Simulation summary

Compound; Symmetry; Case; Method; Remark; Result; experiment
silver indium selenide; R3m; Pm configuration, 50% heteroatomic pairs; HSE12; -; D(E) averaged from about 0.4 eV below to about 0.4 eV above EF 0.064 states/eV per atom; -
Ca2GaAlO5; Ima2; random substitutional alloy; r²SCAN; -; "energy of mixing 2.0 meV/atom; enthalpic interaction parameter 0.037 eV per shared site; theoretical density 4.06 g/cm³; excess volume relative to Vegard's law 0.0 %"; -
Nb3WMo4; P4/mmm; neutral missing Nb atom (v_Nb) (site 1 of 2), supercell size: 32 atoms, reference: pure elements; HSE06; doubtful: it includes the strain energy of another functional's geometry; defect formation enthalpy ΔHf 5.54 eV; -
TlAg2OsCl8; P-1; -; r2SCAN+rVV10; -; "Tl quadrupolar asymmetry parameter ηQ 0.99; electric field gradient Vzz at Ag 7.02 ×10²¹ V/m²; Ag quadrupolar asymmetry parameter ηQ 0.41"; -
dicalcium magnesium disilicate; P2_1/c; -; r²SCAN; -; "K/G 1.51; compressional wave velocity 6.40 km/s; transverse wave speed cT 3.80 km/s; mean sound speed 4.21 km/s; Debye temperature (ΘD) 543 K; minimum lattice thermal conductivity 1.5 W/m-K"; -
La2Ti2O7; P21; -; PBE; -; average volume per atom 13.0 Å^3/atom; volume = 12.65 Å³/atom (diffraction)
Heusler MnCo2Ge; -; -1.5% equibiaxial strain in (001); PET-OMat-S (machine-learned potential); -; average volume per atom 11.7 Å^3/atom; -
Al3BN3P; P3m1; -; TM; -; average volume per atom 10.9 Å^3/atom; -
Ti3AlC; Cmcm; -; r²SCAN; -; "ε″ (interband, 0.5 eV) 35; ε″ (interband, 0.75 eV) 19; ε″ (interband, 1 eV) 14; ε″ (interband, 1.25 eV) 19; ε″ (interband, 1.5 eV) 22; ε″ (interband, 2 eV) 19"; -
KAgZrF6; P312; under 10 GPa; PBEsol; -; "lowest Γ-point phonon frequency excluding acoustic modes (imaginary reported as negative) -115.5 cm^-1; mean high-frequency relative permittivity 2.532; long-wavelength refractive index n∞ averaged over polarisation directions 1.591; extraordinary minus ordinary refractive index -0.090"; -
(10-10) In3PAs2 surface; P-3m1; 6.8 Å slab; HSE06; doubtful; D(E) averaged from about 0.2 eV below to about 0.2 eV above EF 0.255 states/eV per atom; -
Rb3PbCe2S6; C2/m; -; HSE06; -; calculated E_gap 0.27 eV; -
MgTeO4; Cmmm; -; r²SCAN; -; "vibrational free energy at 50 K 77 meV/atom; vibrational free energy at 100 K 77 meV/atom; vibrational free energy at 200 K 70 meV/atom; vibrational free energy at 298 K 58 meV/atom; vibrational free energy at 600 K -15 meV/atom; vibrational free energy at 1000 K -165 meV/atom"; -
Li3Zr2Ir4Te12; P2/m; -; r2SCAN+D4; -; "shear modulus 28 GPa; modulus of elasticity in tension 70 GPa"; -
Pu3Br3F5; P-62m; -; HSE06; -; calculated E_gap 0.00 eV; -
luzonite-type InGa3P4; P-43m; In vacancy, in the growth that favours it most; r2SCAN with HSE06 band edges; further charges may be stable; E_form (EF at midgap) 3.16 eV; -
TiSi; P4/mmm; on the lattice of TiAl; PBEsol; -; ρ0 × λ (∥ c) 10.26 10⁻¹⁶ Ω m²; -
PdP2O6; Pmna; -; r²SCAN; -; "electron effective mass along a 4.3 m₀; electron effective mass along the b axis 5.0 m₀; electron effective mass along the c axis 37 m₀"; -
chalcopyrite copper indium telluride; -; +1% equibiaxial strain in (001); HSE06; -; average volume per atom 30.8 Å^3/atom; unstrained CuInTe2 (I-42d): volume = 29.33 Å³/atom (diffraction)
V8WGe; R-3m; -; r²SCAN; -; "shear modulus 64 GPa; modulus of elasticity in tension 169 GPa"; -
ordered Ba0.25Ca0.75CO3; R32; -; r2SCAN shifted to the HSE06 gap; -; "direct absorption onset at α = 1 μm⁻¹ 7.07 eV; calculated absorption onset energy minus bandgap 0.35 eV; direct absorption onset at α = 10 μm⁻¹ 8.23 eV; direct-transition absorption coefficient α(589 nm) 0.00 per μm; photovoltaic efficiency limit of a 0.5 μm film from direct optical transitions 0.0 %"; -
Cu2ZnSnTe3Se; Cm; -; r2SCAN with spin–orbit coupling; The undoped crystal's own electrons and holes change the coefficient by 10 μV/K or more up to 10²⁰ per cm³ at 300 K, up to 10²⁰ at 600 K and up to 10²⁰ at 900 K, and the second set's often at heavier doping and lower temperature too. Those values, of which some even have their sign reversed, hang on the overlap, and on giving electrons and holes the same relaxation time. r2SCAN can close a real gap. HSE06 gives these bands a gap of 0.27 eV; "undoped Seebeck coefficient along the third-best conducting direction at 300 K 18 uV/K; undoped Seebeck coefficient along the third-best conducting direction at 600 K 16 uV/K; undoped Seebeck coefficient along the third-best conducting direction at 900 K 26 uV/K"; -
Ba2Si5N8; Pmn21; holes; HSE06 with spin–orbit coupling; -; "Seebeck coefficient at 300 K and a carrier concentration of 1e+18 cm⁻³ 675 uV/K; Seebeck coefficient at 300 K and a carrier concentration of 1e+19 cm⁻³ 477 uV/K; Seebeck coefficient at 300 K and a carrier concentration of 1e+20 cm⁻³ 281 uV/K; Seebeck coefficient at 300 K and a carrier concentration of 1e+21 cm⁻³ 101 uV/K"; -
RbGdTe4; P4/nbm; -; r2SCAN+rVV10; -; "avg. Bader charge (Rb) 0.79 e; avg. Bader charge (Gd) 1.71 e; avg. Bader charge (Te) -0.63 e"; -
C-type yttrium oxide; -; O-site N complexed with O-site N (N_O–N_O); HSE06; -; "metastable donor level (1+/0) above Ev 3.53 eV; metastable donor level (1+/0) below Ec 2.13 eV; metastable acceptor level (0/1-) above Ev 3.26 eV; metastable acceptor level (0/1-) below Ec 2.40 eV; metastable double acceptor level (1-/2-) above Ev 2.93 eV; metastable double acceptor level (1-/2-) below Ec 2.73 eV"; -
brannerite-type cadmium metavanadate; -; O self-interstitial (O_i); r2SCAN with HSE06 band edges; -; "zero-phonon transition energy for electron capture by the q = +1 defect 2.40 eV; lattice relaxation energy for electron capture by the +1 charge state 1.01 eV; average phonon energy for electron capture in charge state +1 81 meV; lower limit of the Huang-Rhys parameter for electron capture at q = +1 12.5; peak emission energy Eem for electron capture at charge +1 (if radiative) 1.39 eV"; -
gamma-FeO(OH); Cmc21; -; r2SCAN+U+rVV10 and HSE06; -; "largest thickness-shear coupling k² 8.7 %; largest effective e31 of a substrate-clamped film 0.66 C/m²; largest energy harvesting figure of merit e31,f²/ε 4.4 GPa"; -
amorphous Zn65In14Ge13Si8 oxide; -; -; r2SCAN+rVV10; a learned potential made the glass; "k_min(300 K) in the Cahill-Pohl model 0.95 W/m-K; high-temperature minimum thermal conductivity (Cahill model) 1.1 W/m-K; longitudinal sound velocity 5.07 km/s; transverse acoustic velocity 2.58 km/s"; -
Rh7Ge; Fm-3m; -; r²SCAN; -; average volume per atom 13.8 Å^3/atom; -
AuSbS; P213; -; r²SCAN; -; "magnitude of the S quadrupole coupling constant 9.42 MHz; highest NQR transition frequency for S 4.71 MHz"; -
Dy2OsB6; Pbam; -; r²SCAN; -; "orbital-resolved DOS at EF for Dy 5d (eV⁻¹ per Dy atom) 0.15; orbital-resolved DOS at EF for Os 5d (eV⁻¹ per Os atom) 0.10; orbital-resolved DOS at EF for B 2p (eV⁻¹ per B atom) 0.029"; -
Ca2Ta2O7; C2/m; at 600 K; r²SCAN; -; "median free path of the heat carriers 16 nm; median speed of heat-carrying phonons 2.7 km/s; median lifetime of heat-carrying phonons 5.9 ps"; -